formula & symmetry & theory & remark & result & measured \\
\hline
CaMg & Pm-3m & r2SCAN, harmonic, at constant volume & - & r2SCAN harmonic phonon heat capacity at 298 K 47.8 J/(mol K) & - \\
V$_4$AuSnC$_2$ & P-6m2 & PBEsol+DMFT & - & electronic specific heat coefficient 16.008 mJ/(mol K²) & - \\
CoRu$_4$Ir$_4$ & I4/mmm & r2SCAN & - & energy above the convex hull 72 meV per atom; E$_{coh}$ per atom 6.46 eV per atom; DOS at E$_F$ 0.89 per eV per atom; unrenormalised electronic heat capacity coefficient 18.90 mJ/(mol K²); calculated density 16.76 g/cm³; formation energy with SOC 0.015 eV per atom & - \\
Ba2Rh2Zn & Immm & PBEsol+DMFT & - & electronic specific heat coefficient 4.470 mJ/(mol K²) & - \\
Rh & R-3m & r2SCAN & - & lowest Γ-point phonon frequency excluding acoustic modes (imaginary reported as negative) 117.5 cm⁻¹; mean linear expansion coefficient α at 300 K 8.337 ppm/K; in-plane (⊥ c) coefficient of linear thermal expansion at 300 K 8.237 ppm/K; linear thermal expansion coefficient parallel to the c axis at 300 K 8.538 ppm/K; Grüneisen parameter at 300 K 2.383; molar heat capacity at constant pressure and 300 K 25.03 J/(mol K) & Rh (Fm-3m): linear thermal expansion coefficient = 8.4 10⁻⁶/K (293 K, selected literature value), linear thermal expansion coefficient = 8.28 10⁻⁶/K (cold worked), linear thermal expansion coefficient = 8.3 10⁻⁶/K (273 to 373 K), Grüneisen parameter = 2.26 (at normal volume (V/V0 = 1)), heat capacity = 25 J/(mol K) \\
B2AsP & P-4m2 & r2SCAN & - & heat capacity at 50 K and constant volume 3.6 J/(mol K); heat capacity at 100 K and constant volume 18.0 J/(mol K); heat capacity at 200 K and constant volume 44.0 J/(mol K); heat capacity at 298 K and constant volume 63.2 J/(mol K); heat capacity at 600 K and constant volume 87.2 J/(mol K); heat capacity at 1000 K and constant volume 94.8 J/(mol K) & - \\
Ba$_6$N$_2$Te$_3$ & R-3c & r2SCAN+rVV10 & - & heat capacity at 50 K and constant volume 147 J/(mol K); heat capacity at 100 K and constant volume 213 J/(mol K); heat capacity at 200 K and constant volume 253 J/(mol K); heat capacity at 298 K and constant volume 264 J/(mol K); heat capacity at 600 K and constant volume 272 J/(mol K); heat capacity at 1000 K and constant volume 273 J/(mol K) & - \\
ScHf$_2$Sn & Cmcm & r2SCAN & - & energy above the convex hull 0.0 meV per atom; E$_{coh}$ per atom 5.44 eV per atom; DOS at E$_F$ 0.52 per eV per atom; unrenormalised electronic heat capacity coefficient 4.96 mJ/(mol K²); calculated density 9.26 g/cm³; formation energy with SOC -0.439 eV per atom & - \\
TaNb$_2$Pd$_8$ & C2/m & r2SCAN & - & energy above the convex hull 77 meV per atom; E$_{coh}$ per atom 5.25 eV per atom; DOS at E$_F$ 0.69 per eV per atom; unrenormalised electronic heat capacity coefficient 18.0 mJ/(mol K²); calculated density 11.85 g/cm³; formation energy with SOC -0.377 eV per atom & - \\
Y$_2$SbO$_5$ & P-1 & PET-MAD, harmonic, at constant volume, on a structure that the potential relaxed and DFT didn't & - & lattice specific heat C$_v$ at 298 K (harmonic phonons, ML potential) 157.6 J/(mol K) & - \\
CrGa & Fd-3m & PBEsol+DMFT & - & electronic specific heat coefficient 5.744 mJ/(mol K²) & - \\
amorphous (Hf$_{0.93}$Ti$_{0.07}$)O$_2$ & - & r2SCAN+rVV10 & a learned potential made the glass & S$_{vib}$ at T = 300 K 2.43 k_B per atom; ZPE 68.2 meV per atom & - \\